B3 beryllium telluride, +1% axial strain in the [001] direction
functional: vdW-DF3-opt2
volume: 22.2 Å3/atom

α-NbPd₃
functional: MACE-MPA-0 (machine-learned potential)
volume: 15.7 Å3/atom
experiment: volume = 14.90 Å³/atom (diffraction)

F₆PbRbRh [F4̄3m, cubic]
functional: OFR2
volume: 14.4 Å3/atom

MgZn4Be3Te8 [P-4]
functional: r2SCAN
volume: 26.8 Å3/atom

Cd₂Hg₃Te₅ [R3m, rhombohedral]
functional: PET-MAD-S 1.6+D3(BJ) (machine-learned potential)
volume: 34.7 Å3/atom

Ta5V5Cu2 [Pmma], 2 + 2 superlattice
functional: PBEsol
volume: 14.8 Å3/atom

Ba3Au2Sn3 [Cmcm]
functional: r2SCAN
volume: 33.7 Å3/atom

Sc2CrPt9 [P4/mmm]
functional: PBEsol
volume: 15.1 Å3/atom

Mg2RhAl3 [P63/mmc]
functional: r2SCAN
volume: 16.7 Å3/atom

I₄NaSb [C2/m, monoclinic]
functional: r2SCAN+rVV10
volume: 38.7 Å3/atom

Cu₆In₆La [Immm, orthorhombic]
functional: r2SCAN
volume: 18.0 Å3/atom

CrHo₂O₂S₄ [P1̄, triclinic]
functional: r2SCAN+rVV10
volume: 18.1 Å3/atom

Ag₃Br₂F₆Sb [C2/m, monoclinic]
functional: r2SCAN
volume: 19.1 Å3/atom

Cu₂HgS₄Sn [I4̄2m, tetragonal]
functional: PBE0-1/3
volume: 21.8 Å3/atom

chalcopyrite GaInP₂
functional: HSE06
volume: 22.9 Å3/atom

thallium(I) hexafluoroarsenate (TlAsF₆) [R3̄, rhombohedral], (112̄0) in-plane biaxial strain of +1.5%
functional: r2SCAN
volume: 15.5 Å3/atom

La6CoSn2 [P-62m], -0.75% biaxial strain in the (0001) plane
functional: PBEsol
volume: 28.8 Å3/atom

HfNW₂ [P4/nmm, tetragonal]
functional: MACE-MPA-0 (machine-learned potential)
volume: 13.9 Å3/atom

Ca₂GeS₄Sn [P2/m, monoclinic]
functional: B3LYP
volume: 24.1 Å3/atom

dicesium oxide (Cs₂O) [Fm3̄m, cubic]
functional: r2SCAN
volume: 30.9 Å3/atom
experiment: Cs2O (R-3m): volume = 33.10 Å³/atom (diffraction)

Co₄Ni₃O₁₂Y [Im3̄, cubic]
functional: r2SCAN+U
volume: 9.0 Å3/atom

Sr2MnO3 [Immm], +0.5% uniaxial strain along [010]
functional: r2SCAN
volume: 14.8 Å3/atom

PbSeSnTe [R3m, rhombohedral]
functional: r2SCAN
remark: doubtful: the cell's symmetry or starting geometry may have kept it from a lower structure
volume: 30.9 Å3/atom

CoGaPtTi [I4̄m2, tetragonal], P = 2 GPa
functional: LDA
volume: 12.9 Å3/atom